DFT results

When Y2Mn2O7 (Fd-3m) is measured, the volume is 11.06 Å³/atom (298 K, diffraction). At the HSE06 hybrid DFT level, cubic Y₂Mn₂O₇ (Fd-3m, no. 227) shows an average volume per atom of 10.9 A^3/atom.
At the DFT (PBEsol) level, monoclinic Na₂YBiTe₄ (P2/m, no. 10) shows a G_H of 17.86 GPa, an aggregate Young's modulus Y (VRH) of 44.89 GPa, a ν (Hill average) of 0.257, a longitudinal sound velocity v_l (polycrystalline) of 3.109 km/s and a polycrystalline shear wave velocity of 1.779 km/s.
According to r2SCAN meta-GGA, tetragonal B₂SeS₂ (I4₁md, no. 109) has an effective LO phonon energy ħω_LO of 74 meV.
At the r2SCAN meta-GGA level, tetragonal Y₅Fe₂Ag (I4/mcm, no. 140) shows an electron occupation of the 4d subshell per yttrium atom of 2.1, an occupied Y 4d band center relative to the Fermi level of -1.42 eV, an electron occupation of the 3d subshell per iron atom of 6.8, an occupied Fe 3d band center relative to the Fermi level of -2.30 eV, an electron occupation of the 4d subshell per silver atom of 9.7 and an occupied Ag 4d band center relative to the Fermi level of -5.17 eV.
According to r2SCAN meta-GGA, the LaPd₅/GaAs(001) contact has an interfacial energy σ of -0.08 J m-2.
According to r2SCAN+U, rhombohedral CoPtF₆ (R-3, no. 148) (at 300 K) has an upper cut-off frequency enclosing 50% of the integrated spectral thermal conductivity κ(ω) of 55 cm⁻¹ and an upper cut-off frequency enclosing 90% of the integrated spectral thermal conductivity κ(ω) of 153 cm⁻¹.
At the r2SCAN meta-GGA level, a (211) slab of filled skutterudite EuFe₄P₁₂ (P-terminated, with EuFe₂ beneath) shows a workfunction of 4.01 eV.
According to r2SCAN+rVV10, triclinic KRuH₂Cl₈ (P-1, no. 2) has a mean Bader effective charge Q_B of K of 0.90 e, a mean Bader effective charge Q_B of Ru of 1.58 e, a mean Bader effective charge Q_B of H of 0.38 e and a mean Bader effective charge Q_B of Cl of -0.40 e.
According to r2SCAN meta-GGA, hexagonal Hf₃Pt₂AuZn₃ (P-62m, no. 189) has a D(E_F) of 0.59 per eV per atom.
At the r2SCAN meta-GGA level, tetragonal CaScMg₂ (P4/mmm, no. 123) shows a D(E_F) of 0.73 per eV per atom.
At the r2SCAN+rVV10 level, RuSe2 (C2/m) shows a mean Bader effective charge Q_B of Ru of 0.47 e and a mean Bader effective charge Q_B of Se of -0.23 e.
According to r2SCAN+rVV10, monoclinic C₈H₆CrO₃ (P2₁/c, no. 14) has a ΔE_f of -0.28 eV atom⁻¹.